DFT results

Crystal & Symmetry & System & experiment & Functional & Remark & Result \\
\hline
Li13Ni9O22 & P-1 & (-111) surface & - & DFT-r2SCAN & - & surface formation energy 1.12 J/m^2 \\
Sr$_{2}$LaTaN$_{4}$ & No. 31 & p-type conduction & - & r2SCAN+SOC & - & 600 K Seebeck coefficient when doped to 1e+18 carriers per cubic centimeter 711 uV/K; 600 K Seebeck coefficient when doped to 1e+19 carriers per cubic centimeter 513 uV/K; 600 K Seebeck coefficient when doped to 1e+20 carriers per cubic centimeter 316 uV/K; 600 K Seebeck coefficient when doped to 1e+21 carriers per cubic centimeter 132 uV/K \\
P63/mmc MoSe2(0001) on R-3m Bi2Te3(0001) & - & - & - & r2SCAN+rVV10 & - & work of separation (WoS) 0.27 J/m^2; minimum distance across the interface d$_{min}$ 3.65 Å; dipole-induced potential shift at the interface 0.05 eV \\
ordered Hf$_{0.5}$Zr$_{0.5}$STe & No. 156 & - & - & rVV10 & - & lowest zone-center optical phonon frequency (negative if imaginary) 16.59 1/cm \\
beta-GaS & - & T = 300 K & thermal conductivity 10 W/(m K) (single crystal, in the basal plane, 295 K, steady-state heat flow) & r2SCAN+rVV10 & - & lattice thermal conductivity (κ$_{l}$) along [100] 41 W/(m·K); lattice thermal conductivity along the b axis 41 W/(m·K); phonon thermal conductivity parallel to c 3.0 W/(m·K) \\
TlAsF$_{6}$ & No. 148 & - & - & DFT-r2SCAN & - & √⟨u²⟩ per Cartesian component for Tl at 0 K 0.048 Å; √⟨u²⟩ per Cartesian component for As at 0 K 0.045 Å; √⟨u²⟩ per Cartesian component for F at 0 K 0.075 Å \\
Sc$_{6}$As$_{2}$PSe$_{3}$ & No. 12 & under uniaxial strain of +1.2% in the [100] direction & - & DFT-r2SCAN & - & lowest zone-center optical phonon frequency (negative if imaginary) 98.98 1/cm \\
SrMgPdGe$_{2}$ & No. 119 & - & - & HSE03 & - & lowest zone-center optical phonon frequency (negative if imaginary) 86.49 1/cm \\
4H-SiC & - & point defect $\mathrm{O_{C}}$, 2b position, fractional coordinates 1/3, 2/3, 0.44 & - & r2SCAN with HSE06 band edges & further charges may be stable & E(2+/1+) - E$_{VBM}$ 2.17 eV; E$_{CBM}$ - E(2+/1+) 0.98 eV; E(1+/0) - E$_{VBM}$ 2.65 eV; E$_{CBM}$ - E(1+/0) 0.49 eV \\
In$_{2}$SnBr$_{4}$ & No. 12 & - & - & DFT-PBEsol & - & mean atomic volume 36.9 Å^3/atom \\
SrO3 & Aea2 & - & - & DFT-r2SCAN & - & ΔE$_{hull}$ 71 meV/atom; cohesive energy per atom 4.09 eV/atom; mass density 3.95 g/cm^3 \\
Hf2ZrMn & P4/mmm & - & - & DFT-r2SCAN & - & average Bader volume of Hf 21.2 Å3; average Bader volume of Zr 20.3 Å3; average Bader volume of Mn 19.5 Å3 \\